DFT results

[r²SCAN, quasi-harmonic to first order] B-V₂O₅ (C2/c): mean linear thermal expansion at 300 K by r2SCAN = 8.3 10⁻⁶/K, mean linear thermal expansion from 300 to 1000 K by r2SCAN = 9.5 10⁻⁶/K, mean Grüneisen parameter at 300 K by r2SCAN = 1.03, thermal pressure coefficient at 300 K by r2SCAN = 2.95 MPa/K [lab value: V2O5 (Pmmn): linear thermal expansion coefficient 17.2 10⁻⁶/K (303 to 902 K, X-ray powder diffraction)]
[r²SCAN] SrMgMn2Ge2 (P4/nmm): energy of formation = -0.41 eV per atom
[r²SCAN] AgHgGaSe3 (C2221): electronic permittivity by r2SCAN = 7.88
[HSE06] delafossite LaCuO₂, (112̄0) surface, 7.7-Å-thick slab: calculated band gap = 3.44 eV
[PET-MAD corrected by r²SCAN, by classical dynamics at 300 K] WSbO5F (Cc), temperature: 1200: linear thermal expansion at 300 K in dynamics under a potential corrected by DFT = 3.4 10⁻⁶/K
[r²SCAN] BaAl2S4 (Cccm): electronic permittivity by r2SCAN = 4.06
[HSE06] Rb3PO4 (I-42m): calculated band gap = 4.90 eV
[PBE] Na₄SiS₄ (P4₂/nmc): bulk modulus = 29 GPa
[RPBE] kotulskite (PdTe) (P63/mmc): density of states within about 0.2 eV of the Fermi level = 0.488 states/eV per atom, mean Fermi velocity = 6.050 10⁵ m/s
[BLYP+D3] GaAl₂PAs₂ (Cm): calculated smallest direct gap = 1.543 eV
[SCAN] Ag2InGaS4 (I-4), neutral In vacancy, 32-atom cell, from the pure elements (remark: doubtful: it includes the strain energy of another functional's geometry): defect formation energy = 4.78 eV
[r²SCAN+U] MgFeSiO₄ (Imma): net moment = 0.00 μB per atom
[r²SCAN+rVV10] RaCuSF (P4/nmm): density = 7.11 g/cm³, energy above competing phases = 6 meV/atom, cohesive energy = 4.66 eV/atom
[r²SCAN+rVV10] CsPb2InO6 (Immm): shear modulus = 20 GPa, Young's modulus = 52 GPa
[r²SCAN+rVV10] VO(OH) (Pna2₁): net moment = 0.50 μB per atom
[r²SCAN] Ca3GdBi3 (P213): density = 6.78 g/cm³, energy above competing phases = -19 meV/atom, cohesive energy = 3.53 eV/atom
[HSE06] Mg₂FeBr₆ (Fm3̄m): calculated band gap = 0.00 eV
[r²SCAN+rVV10] Tl₂Te₃ (Immm): volume = 34.0 Å³ per atom [lab value: Tl2Te3 (Cc): volume 32.91 Å³/atom (diffraction)]
[r²SCAN] SrCuSi (P2₁3): net moment = 0.00 μB per atom
[LDA] YC6 (Pm-3m): lowest optical phonon at the zone centre (negative if imaginary) = -800.7 cm⁻¹
[r²SCAN] TaNbN₂F₂ (Pmm2): energy of formation = -1.99 eV per atom
[r²SCAN] RhSbTe (P2₁3): volume = 22.4 Å³ per atom
[PBEsol] CdHg₃S₄ (Cm): shear modulus (Hill average) = 16.04 GPa, Young's modulus (Hill average) = 44.20 GPa, highest zone-centre vibration of the computed cell = 288.6 cm⁻¹, energy of mixing from CdS and HgS in the P63mc structure = 2.261 meV/atom, Poisson's ratio (Hill average) = 0.378, longitudinal speed of sound in a polycrystal = 3.438 km/s
[WC] SnMoS₄ (Imma), pressure: 0.5 GPa: volume = 22.0 Å³ per atom